Computed values

| Formula | Symmetry | Case | Functional | Cell volume per atom [Å^3/atom] | expt. |
|---|---|---|---|---|---|
| Nb₂WReS₈ (niobium tungsten rhenium sulfide) | Pmm2 | Pmm2 order with 0% unlike pairs | r2SCAN+rVV10 | 18.6 | - |
| SrLa₂InN (strontium lanthanum indium nitride) | P4/mmm | - | GGA-PBEsol | 26.6 | - |
| copper germanium selenide (Cu₂GeSe₃) | P31m | - | AM05 | 21.6 | Cu2GeSe3 (Cc): volume 21.48 Å³/atom (293 K, diffraction) |
| Ba₃TiAs₃ (barium titanium arsenide) | Cmce | - | r2SCAN+rVV10 | 32.8 | - |
| V-Mo-Rh compound V₂MoRh₉ | R3m | - | r²SCAN | 13.6 | - |
| pyrite-type germanium dioxide | - | - | LDA | 8.5 | GeO2 (P42/mnm): volume 9.20 Å³/atom (diffraction) |
| Ni-In compound NiIn₅ | Pmma | - | r²SCAN | 22.2 | - |
| Y4N2STeSe | P-1 | P-1 order with 80% unlike pairs | HSE06 | 23.0 | - |
| C₃₂H₁₆Cl₂GeN₈ | P1̄ | - | r2SCAN+rVV10 | 10.6 | - |
| Ta | Im-3m | - | r²SCAN | 18.1 | volume 18.01 Å³/atom (diffraction) |
| Ti₇InB₁₂Sb | P3m1 | - | r²SCAN | 10.4 | - |
| Mg-Ga compound Mg₁₃Ga₂ | P1̄ | - | r²SCAN | 21.9 | - |
| Cs₂In₂As₂O | C2/m | - | HSE06 | 30.3 | - |
| Pa(HPO3)2 | P-3m1 | - | r2SCAN+rVV10 | 13.7 | - |
| BaLu2S4 | Pnma | - | r²SCAN | 24.6 | volume 24.44 Å³/atom (293 K, diffraction) |
| InGaAsSb | P4/mmm | - | optB88-vdW | 25.3 | - |
| CuAu₂GeP₂ | P1̄ | - | r2SCAN+rVV10 | 17.6 | - |
| Ba-Ni-Rh compound Ba₈Ni₂Rh | C2/m | - | r2SCAN+rVV10 | 46.4 | - |
| Heusler ScCo₂Sn | - | +3% biaxial strain in the (001) plane | r2SCAN+rVV10 | 15.2 | unstrained ScCo2Sn (Fm-3m): volume 14.81 Å³/atom (diffraction) |
| Pb₂Mg₂SSe₃ | P4mm | at 4.5 GPa | HSE06 | 22.9 | - |
| La₃Zn₂N₃P₂ | I4/mmm | - | HSE06 | 17.0 | - |
| BeZn₃Se₄ (beryllium zinc selenide) | P4̄3m | - | r2SCAN-L | 21.4 | - |
| yttrium monochloride (YCl) | C2/m | - | optPBE-vdW | 28.4 | - |
| Ca3Pd20Si6 | Fm-3m | - | r²SCAN | 15.8 | - |
| Ba2ScO3 | Immm | +0.75% uniaxial strain along [001] | r²SCAN | 18.5 | - |
| FeRuSi2 | Pmma | - | r²SCAN | 11.3 | - |
| Pb₃SnSe₂S₂ | Pmm2 | 1 + 1 superlattice | GGA-PBEsol | 26.6 | - |
| Ho₂ReH₆ (holmium rhenium hydride) | Fm3̄m | - | r²SCAN | 9.9 | - |
| Ca₄RuO₆ (calcium ruthenium oxide) | R3̄c | -0.8% uniaxial strain along [0001] | MACE-MPA-0 (machine-learned potential) | 13.1 | - |
| Th-Sc-Zn-Ga compound ThScZn₂Ga₂ | P3̄m1 | - | r²SCAN | 19.4 | - |
| Ti-Zn-Ga compound Ti₄ZnGa₁₁ | P4mm | - | r²SCAN | 15.3 | - |
| K₂CuAuCl₆ (potassium copper gold chloride) | I4/mmm | - | HSE06 | 27.6 | - |